PW91 predicts that ScVAlAs [Pmn2_1, no. 31] has a theoretical band gap of 0.0 eV.
HSE predicts that SrZnSn2O6 [P-31m, no. 162] has a theoretical band gap of 4.2 eV.
TPSS predicts that PtGeO2 [R-3m] has a theoretical band gap of 0.0 eV.
HSE06@PBE predicts that thortveitite-type Cd2As2O7 (1 1 0) [C2/m, no. 12] (film thickness 16.7 Å) has a theoretical band gap of 3.3 eV.
HSE predicts that zinc-blende GaP [F-43m] has a theoretical band gap of 2.3 eV. As measured, GaP (F-43m) has a band gap of 2.3 eV (zinc-blende, indirect).
HSE predicts that Cs4SnF6 [Cm, no. 8] has a theoretical band gap of 4.3 eV.
PBE0@PBE predicts that CaC2-I [I4/mmm, no. 139] (-1.5% [110] uniaxial strain) has a theoretical band gap of 3.3 eV.
HSE predicts that Cs2SO4 [Fddd, no. 70] has a theoretical band gap of 6.3 eV.
GGA-PBEsol gives alpha-AlF3 (+3% (0001) biaxial strain, out-of-plane dimension fixed) a theoretical band gap of 7.5 eV. Measurements on unstrained AlF3 (R-3c) find a band gap of 11.0 eV (approximate value).
HSE predicts that SrLa2O3(O2) [P6_3/mmc, no. 194] has a theoretical band gap of 4.9 eV.
GGA-PBEsol predicts that PtAs (11-20) [P6_3/mmc, no. 194] (film thickness 7.8 Å) has a theoretical band gap of 0.0 eV.
GGA-PBE predicts that CdHgS2 [P-4m2] has a theoretical band gap of 0.2 eV.
DFT-LDA gives BaAu2 [P6/mmm] a theoretical band gap of 0.0 eV.
HSE gives Na2Li4S3 [I4/mmm, no. 139] a theoretical band gap of 4.4 eV.
HSE gives Sr4CaAu2O8 [I4/mmm, no. 139] a theoretical band gap of 2.9 eV.
GGA-PBE gives LuIn3 (1 1 1) [Pm-3m, no. 221] (film thickness 7.7 Å) a theoretical band gap of 0.0 eV. Experimentally, bulk LuIn3 (Pm-3m) has a band gap of 0 eV (a metal, no gap).
HSE predicts that MgIn2Se4 [R-3m, no. 166] has a theoretical band gap of 1.3 eV.
HSE predicts that FrLaO2 [I-42d, no. 122] has a theoretical band gap of 3.4 eV.
SCAN gives LiZnPS4 [I-4, no. 82] a theoretical band gap of 3.0 eV. When LiZnPS4 (I-4) is measured, the band gap is 3.38 eV (powder, optical gap).
HSE gives beta-TaON [P2_1/c, no. 14] a theoretical band gap of 3.1 eV. In the lab, it shows a band gap of 2.25 eV (powder, optical).
r²SCAN+rVV10 predicts that KPt2As2 [C2/m, no. 12] has a theoretical band gap of 0.0 eV.
r²SCAN+rVV10 predicts that Rb2NaLuBr6 [P2_1/c, no. 14] has a theoretical band gap of 5.3 eV.
r²SCAN+rVV10 gives Rb2PdF6 [Fm-3m, no. 225] a theoretical band gap of 2.7 eV.
GGA-PBEsol gives LuZnSi [P-6m2, no. 187] a theoretical band gap of 0.0 eV.
HSE06+D3 gives Lu2Te3 [R-3m] a theoretical band gap of 1.2 eV.
HSE predicts that YSb3F12 [Cm, no. 8] has a theoretical band gap of 6.1 eV.
r²SCAN gives CoIrBeSi [F-43m, no. 216] a theoretical band gap of 0.0 eV.
HSE06@PBE predicts that LiZnPO4 [I-4] (-2% uniaxial strain along [001]) has a theoretical band gap of 6.2 eV.
HSE gives Zr3PdPt2Sn3 [P3m1, no. 156] a theoretical band gap of 1.1 eV.
HSE06@PBE gives W2Mo2Se7Te [Pm, no. 6] ((100) biaxial strain, ε = +1.5%) a theoretical band gap of 1.2 eV.
r²SCAN+U gives NiAlF6 [R-3, no. 148] a theoretical band gap of 1.5 eV.
GW (G0W0@PBE) gives CsBr [Fm-3m, no. 225] (in the CsI lattice) a theoretical band gap of 6.7 eV. When unstrained CsBr (Pm-3m) is measured, the band gap is 7.3 eV.